Formula  Symmetry  System  lab value  Theory  Remark  Result
LaYAsSb  R3m  -  -  DFT-HSE06  -  DOS near EF (about ±0.4 eV) 0.091 states/eV per atom
TmH3  P-3c1  -  -  r2SCAN + SOC  The undoped crystal's own electrons and holes change the coefficient by 10 μV/K or more up to 10¹⁹ per cm³ at 300 K, up to 10²⁰ at 600 K and up to 10²⁰ at 900 K, and the second set's often at heavier doping and lower temperature too. Those values hang on the gap, and on giving electrons and holes the same relaxation time. r2SCAN can close a real gap. In the DFT code and without spin-orbit coupling, HSE06 gives these bands a gap of 0.12 eV  σ/τ (undoped, 300 K) 3.7 ×10¹⁸ per Ω m s; σ/τ (undoped, 600 K) 5.4 ×10¹⁸ per Ω m s; σ/τ (undoped, 900 K) 7.3 ×10¹⁸ per Ω m s
TbMnInBr₆  P3̄1c  -  -  r2SCAN+U+rVV10  4f levels left out  formation energy relative to the convex hull 34 meV/atom; mass density 4.45 g/cm3; net magnetisation without the 4f contribution 0.00 μB per formula unit
hexagonal La₂O₃  -  +3% axial strain in the [112̄0] direction  La2O3 (C-form, Ia-3): optical gap = 5.6 eV (film, onset of strong absorption, UV absorption edge)  r2SCAN+D3(BJ)-ATM  -  calculated min. direct gap 4.348 eV
EuRu₂As₂  I4/mmm  -  -  DFT-r2SCAN  metallic, and in good metals electrons carry most of the heat  speed of longitudinal sound waves 4.07 km s⁻¹; vt 2.36 km s⁻¹; mean sound velocity vm 2.62 km s⁻¹; Debye temperature θD 293 K; minimal lattice thermal conductivity (k_min) 0.69 W/m-K
CdZn₃O₄  P6₃mc  -  -  DFT-r2SCAN  -  net magnetic moment μ 0.0 μ_B/atom
Rb₂MgBr₄  I4/mmm  -  -  r2SCAN+rVV10  -  shear modulus 9 GPa; E-modulus 23 GPa
Bi₄As₄Se₈Te₃S  Pm  -  -  MACE-MPA-0+D3(BJ) (machine-learned potential)  -  mean atomic volume 27 Å³ per atom
chalcostibite CuSbS₂  -  -2.4% axial strain along [010] at fixed cross-section  CuSbS2 (chalcostibite, Pnma): highest zone-centre phonon = 335 cm⁻¹ (film, Raman)  DFT-HSE06  without LO-TO splitting  maximum zone-center phonon frequency (no LO-TO splitting) 359 cm-1
YZrGe  P4/nmm  -  -  DFT-r2SCAN  -  imaginary dielectric function ε2 (interband only) at 0.5 eV 38; imaginary dielectric function ε2 (interband only) at 0.75 eV 25; imaginary dielectric function ε2 (interband only) at 1 eV 22; imaginary dielectric function ε2 (interband only) at 1.25 eV 16; imaginary dielectric function ε2 (interband only) at 1.5 eV 18; imaginary dielectric function ε2 (interband only) at 2 eV 16
Gd6TeO12  R-3  -  -  DFT-r2SCAN  -  formation energy relative to the convex hull 0.0 meV/atom; cohesive energy (E_coh) 6.47 eV atom⁻¹; mass density 7.78 g/cm3; ΔEf with SOC -3.285 eV atom⁻¹
monoclinic AlNbO₄  -  -  -  r2SCAN shifted to the HSE06 gap  -  photon energy at which the direct absorption coefficient reaches 1 μm⁻¹ 4.94 eV; calculated E_onset − Eg 0.26 eV; photon energy at which the direct absorption coefficient reaches 10 μm⁻¹ 5.35 eV; optical absorption coefficient for vertical transitions at a wavelength of 589 nm 0.00 per μm; ideal solar cell efficiency η (thickness L = 0.5 μm, direct absorption) 0.0 %
Na6Hf6Ta15N28  P-3  -  -  DFT-r2SCAN  -  K0 182 GPa
Ra₂OsO₆  Fm3̄m  -  -  DFT-HSE06  -  calculated minimum direct band gap 2.34 eV; bandgap calculated with spin–orbit coupling (SOC) 2.29 eV; calculated minimum direct band gap with spin-orbit coupling 2.31 eV
La4P2SeBr  P2/m  -  -  r2SCAN+rVV10  -  Bader partial charge averaged over La sites 1.55 e; Bader partial charge averaged over P sites -1.92 e; Bader partial charge averaged over Se sites -1.45 e; Bader partial charge averaged over Br sites -0.90 e
BaSmCuS₃  Cmcm  -  -  r2SCANh  -  high-frequency dielectric constant ε∞ 5.75; wavenumber of the lowest optical phonon at the Γ point 56 cm-1; highest Γ-point phonon frequency including LO–TO splitting 322 cm-1